formula & space group & system & functional & volume [Å³/atom] & experiment \\
\hline
3R-CaGe$_2$ & - & - & r2SCAN meta-GGA & 23.9 & - \\
Mn4Ir2Pd4Si & P4/mmm & - & r2SCAN meta-GGA & 14.5 & - \\
Y2MgO4 & P21/m & - & r2SCAN meta-GGA & 14.2 & - \\
tetragonal AlBP$_2$ & P-4m2 & - & r2SCAN meta-GGA & 15.8 & - \\
TaFeRhIr & I-4m2 & - & r2SCAN meta-GGA & 14.5 & - \\
tetragonal SnSi$_3$ & P-4m2 & - & HSE06 hybrid DFT & 23.3 & - \\
CsKH2O2 & P1 & - & SevenNet-0 (machine-learned potential) & 17.4 & - \\
PrOs2Si2 & I4/mmm & - & r2SCAN meta-GGA & 17.6 & volume = 17.20 Å³/atom (diffraction) \\
tetragonal GdAsO$_4$ & P4/nbm & - & r2SCAN meta-GGA & 12.0 & - \\
trigonal Hg$_3$RbNa$_2$BiAs & P3m1 & - & PET-MAD-S 1.6 (machine-learned potential) & 30.9 & - \\
trigonal SrRuTeO$_6$ & P312 & -1.5% equibiaxial strain in (0001) & r2SCAN meta-GGA & 14.0 & - \\
orthorhombic Y$_2$PdGe & Amm2 & - & r2SCAN meta-GGA & 22.9 & - \\